Simulation summary

| Formula | Space group | System | Functional | Remark | Calculated bandgap [eV] | experimental value |
|---|---|---|---|---|---|---|
| half-Heusler LiZnN | - | - | GW (G0W0 from r2SCAN) | - | 2.00 | band gap = 1.98 eV (photoacoustic spectroscopy) |
| AlVO4 | C2221 | - | DFT-HSE06 | - | 4.95 | - |
| SnSi3 | P-4m2 | 2 GPa | PBE0 | - | 1.39 | - |
| ScAl(BO3)2 | R-3 | - | DFT-HSE06 | - | 6.46 | - |
| Sr6CaZr(BO3)6 | R-3 | - | GW (G0W0 from r2SCAN) | - | 7.40 | - |
| Li5CoN3 | C2/m | - | DFT-r2SCAN | - | 0.58 | - |
| Hf2FePtSb2 | I-42d | biaxially strained by -2.4% in the (001) plane | DFT-HSE06 | - | 1.73 | - |
| Y3ZrIr2Rh2 | P4mm | 2/2 superlattice | DFT-PBEsol | - | 0.00 | - |
| V7MnFe16Ga4Al4 | I4/mmm | - | DFT-r2SCAN | - | 0.17 | - |
| sulvanite Cu3NbS4 | - | - | OFR2 | - | 1.72 | - |
| Gd2O2(SeO4) | I-42m | - | DFT-HSE06 | - | 5.56 | - |
| CaNiO2 | P4/mmm | 4 GPa | DFT-HSE06 | doubtful | 1.57 | - |
| Na4AgCl5 | Immm | - | DFT-HSE06 | - | 4.25 | - |
| A15 V3Ge | - | ε_[110] = +1%, uniaxial | vdW-DF3-opt1 | - | 0.00 | unstrained V3Ge (Pm-3n): band gap = 0 eV (a metal, no gap) |
| Na5NpO6 | C2/m | (100)-plane biaxial strain: +2.25%, cell clamped out of plane | DFT-HSE06 | - | 3.28 | - |
| PbPtSe | Pca21 | - | DFT-HSE06 | - | 0.00 | - |
| MgCoF6 | R-3 | - | GW (G0W0 from r2SCAN) | - | 3.34 | - |
| Ba2TaO4 | I4/mmm | ε_[001] = -1.6%, uniaxial | DFT-HSE06 | - | 0.00 | - |
| BaSr4N2Se2 | C2/m | on the lattice of BaSr4N2S2 | DFT-HSE06 | - | 1.59 | - |
| BaYCuTe3 | P21/m | - | DFT-HSE06 | - | 1.02 | - |
| MgZnGeSiAs4 | I-4 | - | DFT (LDA) | - | 0.75 | - |
| NaNbN2 | R-3m | - | TASK | - | 1.62 | - |
| LiAc4CuO8 | Cmmm | - | DFT-HSE06 | - | 1.60 | - |
| Sn4SbAsSe2 | P2/m | - | DFT-HSE06 | - | 0.00 | - |